| Formula | Space group | System | Method | Result | experiment |
|---|---|---|---|---|---|
| Ca$_{2}$ZnP$_{2}$ | I4/mmm | - | DFT (r2SCAN) | hole effective mass (harmonic mean over directions) 0.429 m0 | - |
| GdRh$_{5}$H$_{3}$ | P31m | - | DFT (r2SCAN) | crystal density 10.18 g/cc; cohesion energy 4.51 eV atom⁻¹; density of states at the Fermi level 0.55 per eV per atom | - |
| ZrPdBi(100) surface | F$\bar{4}$3m | - | r²SCAN+rVV10 | surface formation energy 1.05 J m⁻² | - |
| NaZn$_{4}$P$_{3}$ | R$\bar{3}$m | - | hybrid DFT (HSE06) | calculated minimum direct energy gap 1.52 eV | - |
| SnGeO$_{3}$ | P$\bar{3}$1m | - | DFT (r2SCAN) | net magnetic moment μ 0.00 μ_B/atom | - |
| Ag2PtCl6 | P-31m | - | r²SCAN+D4 | mean atomic volume 22.0 A^3/atom | - |
| Li$_{4}$SbS$_{2}$Br$_{3}$ | P2$_{1}$/m | - | DFT (r2SCAN) | mean atomic volume 21.2 A^3/atom | - |
| orthorhombic Ca$_{2}$Ge | - | - | DFT (r2SCAN) | net magnetic moment μ 0.00 μ_B/atom | - |
| MnHf(BO$_{3}$)$_{2}$ | R$\bar{3}$ | double counting: following, kelvin: 600 | PBEsol+DMFT at 600 K | magnetic-ion character at the poorer band edge in DMFT, set to 0 if gapless or if a wide band determines the gap 0.0 %; site-averaged persistent magnetic moment μ_Mn in DMFT 4.9 μ_B | - |
| BaCu$_{2}$GeAs | I4mm | - | DFT-LDA | crystal density 7.33 g/cc; density of states at the Fermi level 0.33 per eV per atom | - |
| YAlGe | Cmcm | - | r²SCAN with the coupling to phonons | γ (r2SCAN) 2.50 mJ/(mol K²) | - |
| CdIBr | Pmmn | - | hybrid DFT (HSE06) | calculated minimum direct energy gap 2.99 eV | - |
| CdCl$_{2}$ | R$\bar{3}$m | at 6 GPa | PBE+D3(BJ) | softest optical mode frequency at q = 0 (negative if unstable) 157.6 1/cm; phonon thermal conductivity perpendicular to the c-axis at room temperature 4.232 W/mK | - |
| WS2, doped with 10^20.62 cm⁻³ Nb, grown at 600 °C with anion share 0.1 | - | - | VASP (PBEsol with hybrid band edges) | decimal logarithm of the hole number density per cubic centimetre 20.62; acceptor transition level relative to the VBM 0.186 eV; supersaturation Δμ 0.651 eV | - |
| Mn$_{7}$Pd$_{9}$ | I4/mmm | - | DFT (r2SCAN) | mean atomic volume 14.8 A^3/atom | - |
| PrNiGe | Pnma | - | DFT (PBE) | mean atomic volume 19.7 A^3/atom | - |
| CaZnGe$_{2}$O$_{6}$ | R3 | - | DFT (r2SCAN) | enthalpy of formation -2.12 eV atom⁻¹ | - |
| Sr$_{2}$GaSi$_{3}$ | P$\bar{6}$m2 | - | DFT (r2SCAN) | width of the photon-energy range with indefinite permittivity 0.00 eV; chroma C* 9; CIE L* 62; a* (CIE 1976 L*a*b*) 8; b* value -4; minimum plasma energy over polarizations 2.61 eV | - |
| CaAg$_{2}$O$_{4}$ | I4$_{1}$/a | - | DFT (r2SCAN) | mean atomic volume 12.7 A^3/atom | - |
| ThFe$_{3}$Co$_{2}$ | P6/mmm | - | DFT (r2SCAN) | crystal density 9.53 g/cc; ΔE vs. competing phases 120 meV per atom; cohesion energy 4.94 eV atom⁻¹; density of states at the Fermi level 0.71 per eV per atom | - |
| YPtSb | P6$_{3}$mc | no spin | DFT (PBE) | mean atomic volume 23.8 A^3/atom | YPtSb (F-43m): volume 23.05 Å³/atom (diffraction) |
| NbIrB$_{3}$ | Cmcm | - | DFT (r2SCAN) | enthalpy of formation -0.53 eV atom⁻¹ | - |
| B11 ZrAg | P4/nmm | +2.4% uniaxial strain along [110] | DFT (r2SCAN) | electronic density of states near the Fermi level (within about 0.2 eV) 0.544 states/eV per atom; Fermi-surface average of v$_{F}$ 4.750 10⁵ m/s; direction-averaged ω$_{p}$ 4.362 eV; direction-averaged resistivity scaling figure of merit (ρ$_{0λ}$) 13.88 10⁻¹⁶ Ω m²; elastic strain energy 4.871 meV per atom; uniaxial stress (+ tensile, − compressive) 3.222 GPa | - |
| B2 MgY | Pm-3m | - | DFT (PBEsol) | cell length a 3.758 Å; crystal density 3.542 g/cc; average nearest-neighbor distance 3.255 Å; shortest Mg–neighbor distance in the first coordination shell 3.255 Å; maximum first-shell Mg–neighbour separation r$_{max}$ 3.255 Å | a = 3.76 Å (CsCl type) |